DFT results

NaNdSe2 (space group R-3m); r2SCAN+rVV10; S_vib(50 K): 19.2 J/(mol K); S_vib(100 K): 59.6 J/(mol K); S_vib(200 K): 118.8 J/(mol K); S_vib(298 K): 156.4 J/(mol K); S_vib(600 K): 225.2 J/(mol K); S_vib(1000 K): 275.6 J/(mol K)
BiSe2 (space group C2/m); r2SCAN+rVV10; S_vib(50 K): 26.4 J/(mol K); S_vib(100 K): 60.3 J/(mol K); S_vib(200 K): 105.6 J/(mol K); S_vib(298 K): 134.1 J/(mol K); S_vib(600 K): 185.7 J/(mol K); S_vib(1000 K): 223.8 J/(mol K)
Li4WO5 (space group P-1); r2SCAN+U, harmonic, at constant volume; r2SCAN+U harmonic constant-volume heat capacity at 298 K: 184 J/(mol K)
Ba2PtZrO6 (space group Fm-3m); r2SCAN; isochoric heat capacity C_V at T = 50 K: 38 J/(mol K); isochoric heat capacity C_V at T = 100 K: 98 J/(mol K); isochoric heat capacity C_V at T = 200 K: 169 J/(mol K); isochoric heat capacity C_V at T = 298 K: 202 J/(mol K); isochoric heat capacity C_V at T = 600 K: 235 J/(mol K); isochoric heat capacity C_V at T = 1000 K: 244 J/(mol K)
NiAs-type CrSb (space group P63/mmc); r2SCAN; E_hull: 0.0 meV/atom; cohesive energy of the solid: 3.16 eV per atom; N(E_F): 0.40 per eV per atom; bare Sommerfeld coefficient: 1.90 mJ/(mol K²); ρ: 6.92 g/cm³; energy of formation including the spin-orbit interaction: -0.146 eV per atom [lab value: Sommerfeld coefficient = 4 mJ/(mol K²) (from 0.45 to 20 K, from the heat capacity, on a single crystal), density = 7.11 g/cm³, formation enthalpy = -6 kJ/mol (at 298 K, by direct synthesis calorimetry)]
Ho5Ni2Bi (space group I4/mcm); PBEsol+DMFT at 600 K with a fixed double counting (remark: 4f levels left out); magnetic-ion contribution to the states at the poorer edge of the DMFT gap (0 if there is no gap or a wide band sets it): 0.00 %; electronic heat capacity coefficient by DMFT: 17.68 mJ/(mol K²)
Zr3PtP (space group Cmcm); r2SCAN; E_hull: 83 meV/atom; cohesive energy of the solid: 6.34 eV per atom; N(E_F): 0.46 per eV per atom; bare Sommerfeld coefficient: 5.45 mJ/(mol K²); ρ: 8.20 g/cm³; energy of formation including the spin-orbit interaction: -1.116 eV per atom
CoSn4 (space group Ccce); PBEsol+DMFT; coefficient of the T-linear term in the electronic heat capacity: 5.515 mJ/(mol K²)
Gd2Ru3Ge5 (space group Ibam); r2SCAN; E_hull: 0.0 meV/atom; cohesive energy of the solid: 5.29 eV per atom; N(E_F): 0.14 per eV per atom; bare Sommerfeld coefficient: 3.2 mJ/(mol K²); ρ: 9.20 g/cm³
Sc2MnSi (space group Amm2); r2SCAN; E_hull: 96 meV/atom; cohesive energy of the solid: 4.47 eV per atom; N(E_F): 0.61 per eV per atom; bare Sommerfeld coefficient: 5.72 mJ/(mol K²); ρ: 3.82 g/cm³
Y6PdBi2 (space group P-62m); r2SCAN+rVV10; E_hull: 0.0 meV/atom; cohesive energy of the solid: 4.70 eV per atom; N(E_F): 0.59 per eV per atom; bare Sommerfeld coefficient: 12.51 mJ/(mol K²); ρ: 6.90 g/cm³; energy of formation including the spin-orbit interaction: -0.726 eV per atom
ordered Hf0.5Ti0.5Pt3 (space group P4/mmm); r2SCAN; E_hull: 9 meV/atom; cohesive energy of the solid: 6.67 eV per atom; N(E_F): 0.14 per eV per atom; bare Sommerfeld coefficient: 1.28 mJ/(mol K²); ρ: 18.6 g/cm³; energy of formation including the spin-orbit interaction: -1.004 eV per atom
Hf5Al2C3 (space group R-3m); r2SCAN; isochoric heat capacity C_V at T = 50 K: 46 J/(mol K); isochoric heat capacity C_V at T = 100 K: 114 J/(mol K); isochoric heat capacity C_V at T = 200 K: 174 J/(mol K); isochoric heat capacity C_V at T = 298 K: 205 J/(mol K); isochoric heat capacity C_V at T = 600 K: 236 J/(mol K); isochoric heat capacity C_V at T = 1000 K: 244 J/(mol K)
MoVS2Se2 (space group P3m1), at 2 GPa; PBEsol+DMFT; coefficient of the T-linear term in the electronic heat capacity: 13.356 mJ/(mol K²)
orthorhombic Ni2Si; r2SCAN; V(300 K): 10.78 Å³/atom; theoretical density at a temperature of 300 K: 7.47 g/cm³; bulk modulus without zero-point or thermal effects: 210 GPa; inverse compressibility at 0 K: 205 GPa; inverse compressibility at 300 K: 199 GPa; constant-pressure heat capacity at 300 K: 68.4 J/(mol K) [lab value: volume = 10.92 Å³/atom (diffraction), density = 7.23 g/cm³ (orthorhombic), bulk modulus = 147 GPa (Pbnm, third-order Birch-Murnaghan fit to 75 GPa, X-ray diffraction), heat capacity = 16.8 cal/(mol K) (293 K)]
CuAg4Au4 (space group I4/mmm); r2SCAN; E_hull: 39 meV/atom; cohesive energy of the solid: 3.26 eV per atom; N(E_F): 0.27 per eV per atom; bare Sommerfeld coefficient: 5.76 mJ/(mol K²); ρ: 14.1 g/cm³; energy of formation including the spin-orbit interaction: -0.031 eV per atom
SrLa2Fe6Si6 (space group I4/mmm); r2SCAN; E_hull: 57 meV/atom; cohesive energy of the solid: 4.78 eV per atom; N(E_F): 0.48 per eV per atom; bare Sommerfeld coefficient: 16.9 mJ/(mol K²); ρ: 5.56 g/cm³
CdCN2 (space group C2/m); PET-OMAD-S (machine-learned potential); coefficient of linear expansion at 300 K averaged over the three principal axes: 9.428 ppm/K; mode-averaged Grüneisen parameter at T = 300 K: 1.078; C_p at 300 K: 71.28 J/(mol K); third-law entropy at 298.15 K: 86.72 J/(mol K)
HfTiV4Mn6 (space group I4/mmm); PBEsol+DMFT; coefficient of the T-linear term in the electronic heat capacity: 44.22 mJ/(mol K²)
glassy Si0.247C0.753:H (11 at.% H, mass density 2.117 g cm⁻³); r2SCAN+rVV10 (remark: a learned potential made the glass); S_vib(300 K): 1.085 k_B per atom; zero-point energy (ZPE): 148 meV/atom
GaSnBiTe (space group R3m); r2SCAN+rVV10; E_hull: 78 meV/atom; cohesive energy of the solid: 3.02 eV per atom; N(E_F): 0.04 per eV per atom; bare Sommerfeld coefficient: 0.40 mJ/(mol K²); ρ: 6.42 g/cm³; energy of formation including the spin-orbit interaction: -0.117 eV per atom
Co4LiGaGe2 (space group P4/nmm), 2/2 superlattice; PBEsol+DMFT; coefficient of the T-linear term in the electronic heat capacity: 18.992 mJ/(mol K²)
(10-10) LaNi2Ga surface (space group P63/mmc), film thickness 7.2 Å; PBEsol+DMFT; coefficient of the T-linear term in the electronic heat capacity: 12.436 mJ/(mol K²)
BaPb (space group Cmcm), temperature: 300; self-consistent phonons (a learned potential corrected by r2SCAN, on DFT's structure as the potential relaxed it when warm); lowest static phonon frequency in the supercell at 300 K (SCPH, r2SCAN-corrected potential): 14 cm⁻¹; lowest static phonon frequency among unit-cell-doubling modes at 300 K from SCPH using an r²SCAN-corrected interatomic potential: 20 cm⁻¹; static SCPH frequency of the lowest zone-center optical mode at 300 K using an r2SCAN-corrected MLIP: 41 cm⁻¹; lattice anharmonicity σ for thermal plus zero-point displacements at 300 K by SCPH with an r2SCAN-corrected machine-learning force field: 0.24; SCPH phonon free energy at 300 K using a machine-learned potential corrected to r2SCAN: -91.8 meV/atom; SCPH vibrational entropy S_vib at 300 K (r2SCAN-corrected potential): 109.6 J/(mol K)
Sr2BiSnO6 (space group P21/c); r2SCAN; E_hull: 43 meV/atom; cohesive energy of the solid: 4.81 eV per atom; N(E_F): 0.19 per eV per atom; bare Sommerfeld coefficient: 4.5 mJ/(mol K²); ρ: 6.88 g/cm³; energy of formation including the spin-orbit interaction: -2.143 eV per atom
Ti2CoNi2Si4 (space group P3m1); PBEsol+DMFT; coefficient of the T-linear term in the electronic heat capacity: 7.038 mJ/(mol K²)
Zn5NiSe8 (space group F-43m); PBEsol+DMFT; coefficient of the T-linear term in the electronic heat capacity: 32.23 mJ/(mol K²)
Y3Co2Al7 (space group R-3m); r2SCAN; E_hull: 54 meV/atom; cohesive energy of the solid: 4.41 eV per atom; N(E_F): 0.58 per eV per atom; bare Sommerfeld coefficient: 16.3 mJ/(mol K²); ρ: 4.39 g/cm³
Sc6MgAl3 (space group P21/m); r2SCAN; E_hull: 52 meV/atom; cohesive energy of the solid: 3.96 eV per atom; N(E_F): 0.78 per eV per atom; bare Sommerfeld coefficient: 18.3 mJ/(mol K²); ρ: 2.95 g/cm³
Ti3N2 (space group R-3c); PBEsol+DMFT; coefficient of the T-linear term in the electronic heat capacity: 5.295 mJ/(mol K²)
Ti3PtC (space group Imma); r2SCAN; E_hull: 0.0 meV/atom; cohesive energy of the solid: 6.41 eV per atom; N(E_F): 0.33 per eV per atom; bare Sommerfeld coefficient: 3.90 mJ/(mol K²); ρ: 8.21 g/cm³; energy of formation including the spin-orbit interaction: -0.941 eV per atom
LaYO2(O2) (space group Cm); r2SCAN; S_vib(50 K): 7.2 J/(mol K); S_vib(100 K): 30.0 J/(mol K); S_vib(200 K): 84.0 J/(mol K); S_vib(298 K): 128.4 J/(mol K); S_vib(600 K): 221.4 J/(mol K); S_vib(1000 K): 295.2 J/(mol K)